crystal & symmetry & system & theory & remark & result & measured \\
\hline
CoTiRhSe$_{4}$ & Cm, no. 8 & (0 1 0) face, 3.5 Å film & DFT (r2SCAN) & - & computed band gap 0.30 eV & - \\
SrB$_{2}$C$_{2}$ & I4/mcm, no. 140 & - & DFT (r2SCAN) & - & F$_{vib}$(50 K) 110 meV/atom; F$_{vib}$(100 K) 109 meV/atom; F$_{vib}$(200 K) 103 meV/atom; F$_{vib}$(298 K) 93 meV/atom; F$_{vib}$(600 K) 32 meV/atom; F$_{vib}$(1000 K) -96 meV/atom & - \\
ordered Mg$_{0.5}$Cd$_{0.5}$O & R3m, no. 160 & nitrogen at the oxygen position (N$_\text{O}$), site 3a at 0 0 0.89 & r²SCAN with HSE06 band edges & - & emission FWHM at room temperature for hole capture in charge state -1 0.41 eV & - \\
HfFePt$_{2}$ & P4/mmm, no. 123 & - & DFT (r2SCAN) & - & volume dependence of the magnetic moment, ∂ln m/∂ln V 0.93; B 204 GPa & - \\
Sr$_{3}$Ga$_{3}$Ge$_{2}$ & Cmcm, no. 63 & - & DFT (r2SCAN) & - & reflectivity (450 nm) 48 %; reflectivity (550 nm) 47 %; reflectivity (633 nm) 48 %; reflectivity (650 nm) 47 % & - \\
As$_{10}$Se$_{90}$ glass & - & - & r²SCAN with HSE06's shift & a learned potential made the glass & optical constant n at 1550 nm 2.677 & - \\
LaSeF & P-6m2 & at 600 K & DFT (r2SCAN) & - & intragranular κ$_{lat}$ along the a axis (grain size 100 nm) 2.8 W m-1 K-1; lattice thermal conductivity κ$_{L}$ of an individual 100 nm crystallite along the b axis 2.8 W m-1 K-1; intragranular κ$_{lat}$ along the c axis (grain size 100 nm) 2.6 W m-1 K-1 & - \\
CaMgTl$_{2}$BrCl$_{5}$ & P1, no. 1 & - & DSH & doubtful: the cells may differ in a second way, such as a distortion that only some of them made, so their differences needn't come from the stated change & computed band gap 5.72 eV & - \\
RuPS & P2$_{1}$3, no. 198 & (5 1 1) face & r²SCAN+rVV10 & - & surface energy 1.08 J/m2 & - \\
CaBrCl & Cmmm & 1 + 1 superlattice & DFT (PBEsol) & - & theoretical density 2.853 g/cm^3; mean NN distance 2.768 Å; a-axis lattice constant 8.903 Å; lattice constant b 9.619 Å; c lattice constant 4.225 Å; mean separation ⟨d⟩ between bromine and its 3 closest neighbors 2.867 Å & - \\
largely disordered MoSr on amorphous HfSiO4 with 2 O/nm² between them & - & - & DFT (r2SCAN) & a learned potential made the glass; this method failed its lab check & EWF 3.523 eV & - \\
UMn$_{4}$Al$_{8}$ & I4/mmm, no. 139 & - & DFT (r2SCAN) & - & hyperbolic bandwidth 0.00 eV; average interband ε₂ between 800 and 2500 nm 41 & - \\
Sm$_{2}$Ti$_{2}$O$_{5}$S$_{2}$ & I4/mmm, no. 139 & - & hybrid DFT (HSE06) & 4f levels left out & computed direct band gap 1.97 eV & band gap 2.13 eV \\
Ba$_{2}$SiSe$_{4}$ & P2$_{1}$/m, no. 11 & nitrogen at the selenium position (N$_\text{Se}$), site 4f at 0.01 0.51 0.28 & r²SCAN+rVV10 with HSE06 band edges & further charges may be stable & 0–0 transition energy for electron capture starting from charge state 0 2.35 eV; lattice relaxation energy for electron capture by the 0 charge state 0.79 eV; average phonon energy for electron capture in charge state 0 33 meV; lower bound on the electron–phonon coupling strength (Huang–Rhys S) for electron capture at defect charge 0 23.5; classical barrier for nonradiative electron capture in the 0 charge state 0.78 eV; photoluminescence peak energy for radiative recombination of a conduction-band electron with the defect in charge state 0 1.56 eV & - \\
RbNiAsBr$_{6}$ & P312, no. 149 & - & r²SCAN+U+rVV10 & - & ab-plane effective electron mass 18 m0; m$_{e}$*[001] 15 m0 & - \\
Ga2BN3 & Imm2 & - & PET-OMat-S (machine-learned potential) & - & enthalpy of formation -0.56 eV atom⁻¹ & - \\
wurtzite-stannite Cu$_{2}$MgSiSe$_{4}$ & - & phosphorus at the silicon position (P$_\text{Si}$) & r²SCAN with HSE06 band edges & - & ZPL position for hole capture by a center of charge 0 1.07 eV; Franck–Condon shift for hole capture at charge 0 0.24 eV; average phonon energy for hole capture in charge state 0 22 meV; Huang–Rhys factor S (lower bound, hole capture, q = 0) 10.6; classical nonradiative hole-trapping barrier (defect charge 0 before capture) 0.73 eV; PL peak position for radiative hole capture by the 0 charge state 0.83 eV & - \\
TaMoIr2Co4 & Amm2 & - & AM05 & doubtful: it includes the strain energy of another functional's geometry & enthalpy of formation -0.27 eV atom⁻¹ & - \\
Se$_{73}$Si$_{15}$Ge$_{12}$ glass & - & - & r²SCAN+rVV10 & a learned potential made the glass; this method failed its lab check; its conductivities tend to be low & κ$_{AF}$ at 600 K 0.141 W m-1 K-1 & - \\
La$_{2}$C$_{2}$Se & C2/c, no. 15 & - & DFT (r2SCAN) & - & compression modulus 74 GPa & - \\
Ga2GeO5 & P-6 & - & hybrid DFT (HSE06) & - & computed band gap 4.13 eV & - \\
FrSb(AsO4)2 & P-3 & - & DFT (r2SCAN) & - & average atomic basin volume of francium from Bader analysis 42.9 Å³; average atomic basin volume of antimony from Bader analysis 8.7 Å³; average atomic basin volume of arsenic from Bader analysis 8.0 Å³; average atomic basin volume of oxygen from Bader analysis 16.5 Å³ & - \\
Sb$_{3}$Se$_{2}$ & R$\bar{3}$m, no. 166 & -2.4% biaxial strain in the (0001) plane & DFT (LDA) & - & wavenumber of the lowest-lying optical phonon at the Brillouin zone centre (negative if imaginary) 46.17 cm^-1 & - \\
ordered NaGaSe$_{0.5}$Te$_{1.5}$ & Fmm2, no. 42 & -1.2% biaxial strain in the (010) plane & DFT (LDA) & doubtful: the gap is so narrow that the bands may be inverted & electron band mass 0.21 m0 & - \\